Simulation summary

Task: estimate the r2SCAN+rVV10 result for C24H30Dy2O18P6 (P-1).
Answer: volume per atom 10.2 A^3/atom

Task: estimate the DFT (PBEsol) result for Sc3FeO (Pm-3m) (-0.5% biaxial strain in the (111) plane).
Answer: volume per atom 15.6 A^3/atom

Task: estimate the r2SCAN+rVV10 result for InBiSe2 (R3m) (+1.5% uniaxial strain along [1-100]).
Answer: volume per atom 29.4 A^3/atom

Q: What does PET-MAD-S 1.6 (machine-learned potential) give for Ta₂WCB₂ (#38) (remark: doubtful: it relaxed to a cell whose proportions differ from the given one's by over 8%)?
A: The volume per atom is 12.0 A^3/atom.

Q: What does r2SCAN meta-GGA give for CrWPt10 (I4/mmm)?
A: The volume per atom is 15.1 A^3/atom.

Q: What does DFT (PBEsol) give for Hf₂V (#129)?
A: The volume per atom is 18.6 A^3/atom.

Task: estimate the r2SCAN meta-GGA result for ordered Mg₀.₂₅Zn₀.₇₅S₀.₂₅Te₀.₇₅ (#25).
Answer: volume per atom 27.3 A^3/atom

Task: estimate the r2SCAN+rVV10 result for Ca5Sn3S11 (P-1).
Answer: volume per atom 25.3 A^3/atom

Task: estimate the DFT (PBEsol) result for Y₂Rh₂In (#71).
Answer: volume per atom 20.7 A^3/atom

Task: estimate the r2SCAN meta-GGA result for Sc₅Au₄Zn (#123).
Answer: volume per atom 19.2 A^3/atom

Task: estimate the DFT (PBEsol) result for NiAgTe (#216).
Answer: volume per atom 18.4 A^3/atom

Q: What does r2SCAN meta-GGA give for MgFeGe (#62)?
A: The volume per atom is 16.3 A^3/atom.

Q: What does r2SCAN meta-GGA give for WNi₂Pd₆ (#12)?
A: The volume per atom is 14.0 A^3/atom.

Q: What does r2SCAN meta-GGA give for FeCo₂AlC (#123)?
A: The volume per atom is 10.5 A^3/atom.

Task: estimate the r2SCAN meta-GGA result for AlSnS2 (I4/mcm).
Answer: volume per atom 23.9 A^3/atom

Q: What does r2SCAN meta-GGA give for a configurationally random alloy of Fe₀.₅Sn₀.₅Pt₃ (#221)?
A: The volume per atom is 15.5 A^3/atom.

Q: What does DFT (PBEsol) give for RuCo₂Si₄ (#166)?
A: The volume per atom is 13.0 A^3/atom.

Q: What does DFT (PBEsol) give for tetragonal YC₂ (#139)?
A: The volume per atom is 13.4 A^3/atom.
Measurements on it find a volume of 13.95 Å³/atom (diffraction).

Q: What does r2SCAN meta-GGA give for Sc₇In₃ (#71)?
A: The volume per atom is 23.2 A^3/atom.

Q: What does r2SCAN meta-GGA give for Li₂PrCoH₈ (#164)?
A: The volume per atom is 8.4 A^3/atom.

Task: estimate the HSE06 hybrid DFT result for CuAl2-type Ta₂Ni (+3% isotropic strain within the (001) plane).
Answer: volume per atom 16.1 A^3/atom
Measurements on unstrained Ta2Ni (I4/mcm) find a volume of 15.69 Å³/atom (diffraction).

Q: What does r2SCAN+rVV10 give for ordered In₀.₈₇₅Al₀.₁₂₅P (#216)?
A: The volume per atom is 24.8 A^3/atom.

Q: What does r2SCAN meta-GGA give for Sc₈IrCu₂ (#12)?
A: The volume per atom is 20.2 A^3/atom.

Q: What does r2SCAN meta-GGA give for Sc₃TaC₃O (#160)?
A: The volume per atom is 11.8 A^3/atom.